First-principles data

Compound; Symmetry; System; Functional; Remark; Result; measured
open-framework silicon (Si24); -; (010) biaxial strain, ε = +1%; GFN1-xTB (tight binding); -; V/N 24.1 Å³ per atom; unstrained Si (Fd-3m): volume = 20.02 Å³/atom (298 K, diffraction)
HfO4Sn; Cmmm, No. 65; V_Sn^{0}, under tin-rich conditions; r2SCAN; -; "unrelaxed formation energy E_f 14.01 eV; ΔM_tot 2 Bohr magnetons"; -
FeHC5O4 (11-1); C2/m, No. 12; terminated by O over FeHC; r2SCAN; -; change in distance of the outermost O atoms from the slab midplane on relaxation 0.28 Å; -
P63/mmc Ti2AlN(0001) on P-3m1 BaMg2As2(0001); -; -; r²SCAN+rVV10 with HSE06 band edges; this method failed a lab check: a barrier's change between two metals on one substrate; "n-type SBH 0.06 eV; p-type SBH 1.51 eV"; -
PdPtCuSn; F-43m; -; r2SCAN; -; "⟨V_Bader⟩(Pd) 16.3 Å3; ⟨V_Bader⟩(Pt) 19.5 Å3; ⟨V_Bader⟩(Cu) 11.4 Å3; ⟨V_Bader⟩(Sn) 14.8 Å3"; -
LuCuB5O10; Ibam; -; r2SCAN; -; "second-order elastic constant C11 122 GPa; second-order elastic constant C12 65.9 GPa; second-order elastic constant C13 49.3 GPa; second-order elastic constant C22 325 GPa; second-order elastic constant C23 188 GPa; second-order elastic constant C33 475 GPa"; -
Ca2Na3O6Pa; C2/m, No. 12; -; r2SCAN; -; "average QTAIM charge of Na 0.87 e; average QTAIM charge of Ca 1.54 e; average QTAIM charge of Pa 2.81 e; average QTAIM charge of O -1.41 e"; -
Ba5V2.5Co2.5O14; C2/m, No. 12; disordered solid solution; r²SCAN+U; -; "mean absolute spin magnetic moment within Co atomic spheres 1.17 Bohr magnetons; mean absolute spin magnetic moment within V atomic spheres 0.46 Bohr magnetons"; -
TiSi2-type titanium digermanide; -; T = 600 K; r2SCAN; "metallic, and in good metals electrons carry most of the heat; by r2SCAN, their part is 52 W/(m K) at 300 K; the lattice part leaves out scattering by electrons, so may be too high"; "lattice thermal conductivity along the a axis 3.6 W m⁻¹ K⁻¹; LTC along the b-axis 3.4 W m⁻¹ K⁻¹; phonon thermal conductivity parallel to c 6.9 W m⁻¹ K⁻¹"; -
CdCu2Se2SiTe2; Fmm2, No. 42; Mg_Cu, at the allowed chemical potentials that minimize its formation energy; r²SCAN+rVV10 with HSE06 band edges; -; energy of defect formation with the Fermi level at the gap centre 1.05 eV; -
HfLi3S6Sc2; C2/m, No. 12; -; r2SCAN; -; "real part of the relative permittivity at 633 nm 5.4; imaginary dielectric function ε_2(633 nm) 0.18"; -
MgNb4S8; P63/mmc; -; r2SCAN; -; "second-order elastic constant C11 192 GPa; second-order elastic constant C12 53.2 GPa; second-order elastic constant C13 21.6 GPa; second-order elastic constant C33 81.8 GPa; second-order elastic constant C44 27.5 GPa"; -
GaSi5; P-6m2, No. 187; -; HSE06; -; near-Fermi-level density of states (DOS, window half-width ≈ 0.2 eV) 0.349 states/eV per atom; -
BaCa2In6O12; P-6, No. 174; valence-band holes; r²SCAN with spin–orbit coupling; The holes are so heavy that they may hop rather than move in bands, which the calculation assumes; "thermoelectric power (TEP) at room temperature with doping of 1e+18 per cubic centimetre 765 μV/K; thermoelectric power (TEP) at room temperature with doping of 1e+19 per cubic centimetre 566 μV/K; thermoelectric power (TEP) at room temperature with doping of 1e+20 per cubic centimetre 368 μV/K; thermoelectric power (TEP) at room temperature with doping of 1e+21 per cubic centimetre 172 μV/K"; -
glassy tin gallium zinc oxide (Ga/(Sn+Ga+Zn) = 0.13, Zn/(Sn+Ga+Zn) = 0.09); -; -; r²SCAN+rVV10; a learned potential made the glass; "glass-limit thermal conductivity at room temperature from Cahill's formula 0.99 W m⁻¹ K⁻¹; glass-limit thermal conductivity from Cahill's formula for T ≫ Θ_D 1.1 W m⁻¹ K⁻¹; longitudinal elastic wave speed 5.36 km/s; transverse sound velocity v_t 2.75 km/s"; -
4H-silicon carbide; -; S_C–C_i complex; HSE06; "S_C–C_i(+3) is lower with its parts further apart; the host may rearrange around S_C–C_i(+3); S_C–C_i(+2) is lower with its parts further apart"; "E(+3/+2) - E_VBM 0.51 eV; E_CBM - E(+3/+2) 2.63 eV"; -
Mn3Na4Se8U; R-3m, No. 166; -; HSE06; -; calculated energy band gap 0.00 eV; -
Sr2InTaO6; Fm-3m; -; r2SCAN; -; "NN Ta–O separation 1.97 Å; NN In–O separation 2.12 Å; NN Sr–O separation 2.89 Å"; -
BaH2O14P4Si; P-1, No. 2; T = 600 K; r2SCAN; -; cutoff frequency for 90% of the phonon heat transport 564 cm-1; -
Ca2MoO5; C2, No. 5; at 6 GPa; HSE06; -; V/N 14.1 Å³ per atom; -
Ti12ZnAl3; P4/mmm; -; r2SCAN; -; net magnetization 0.00 Bohr magnetons per atom; -
CuNi4Zn; Cmmm, No. 65; -; r2SCAN; -; E_f -0.05 eV atom⁻¹; -
K2NaH2IO6·4H2O; P-1, No. 2; -; r²SCAN+rVV10; -; "Pugh's ratio B/G 2.80; P-wave velocity V_P 4.29 km/s; transverse wave speed c_T 2.11 km/s; Debye-averaged speed of sound 2.37 km/s; Θ_D 328 K; glass limit of κ_lat 1.0 W m⁻¹ K⁻¹"; -
CdPbSe2; P4/mmm, No. 123; -; rVV10; -; lowest zone-centre optic mode frequency (negative when imaginary) 26.16 cm-1; -